How well do first-principles methods describe sillimanite (Al2SiO5)?

Density. Calculations give 3.24 g/cm³ with r2SCAN, 3.26 g/cm³ with r²SCAN+rVV10, 3.26 g/cm³ with SCAN, 3.132 g/cm³ with PBE, 3.214 g/cm³ with PBEsol and 3.24 g/cm³ with HSE06. Experiment gives 3.2 g/cm³ (sillimanite, approximate).

Transverse speed of sound. Calculations give 5.39 km/s with r2SCAN and 5.39 km/s with r²SCAN, from the elastic constants. Measurements give 5.353 km/s (sillimanite, single crystal, 298 K, Hill average from single-crystal elastic constants, Brillouin scattering) and 5.204 km/s (sillimanite, single crystal, Reuss average from single-crystal constants, Brillouin scattering).

Mean speed of sound. Calculations give 5.95 km/s with r2SCAN. Experiment gives 5.927 km/s (measured elastic constants).

Bulk modulus. Calculations give 176 GPa with r²SCAN+rVV10 and 174 GPa with r2SCAN. In the lab it is 164 GPa (sillimanite, 298 K), 166 GPa (sillimanite), 171 GPa (single crystal, single-crystal X-ray diffraction to 5.29 GPa) and 171.4 GPa (sillimanite).

Longitudinal speed of sound. Calculations give 9.61 km/s with r²SCAN, from the elastic constants and 9.61 km/s with r2SCAN. Measurements give 9.6 km/s (sillimanite) and 9.652 km/s (sillimanite, single crystal, Voigt average from single-crystal constants, Brillouin scattering).

Heat capacity at 300 K. Calculations give 124 J/(K mol Al2SiO5) with r²SCAN, quasi-harmonic to first order, at constant pressure, with the electrons' part, if any. Experiment gives 122.6 J/(mol K) (heat capacity, sillimanite, single crystal, 298 K), 122.2 J/(mol K) (heat capacity, sillimanite, 298 K) and 123.7 J/(mol K) (heat capacity, 298.15 K, evaluated compilation).